## Ta₃HfO₈ in Pmmm
r2SCAN meta-GGA results
theoretical band gap: 0.00 eV

## Ti₂S in P6₃/mmc
r2SCAN+rVV10 results
theoretical band gap: 0.00 eV
expt.: Ti2S (Pnnm): band gap 0 eV (metallic, no gap)

## Ag₂CdSnS₂Se₂ in Fmm2
HSE06 hybrid DFT results
theoretical band gap: 0.93 eV

## Sc₇GeS₅ in Cmcm
HSE06 hybrid DFT results
theoretical band gap: 0.00 eV

## beta-GaS in P6₃/mmc
HSE06 hybrid DFT results
theoretical band gap: 2.40 eV
expt.: band gap 2.59 eV (beta polytype, hexagonal, 77 K)

## Rb₃NbO₄ in I4̄2m, +4.5% biaxial strain in (100), no Poisson relaxation
HSE06 hybrid DFT results
theoretical band gap: 4.39 eV

## ordered CuGaSe₀.₅Te₁.₅ in C2, -3.6% biaxial strain in (001), no Poisson relaxation
HSE06 hybrid DFT results
theoretical band gap: 1.55 eV

## Cs₂NaGdSb₂ in Ibam
HSE06 hybrid DFT results
theoretical band gap: 1.72 eV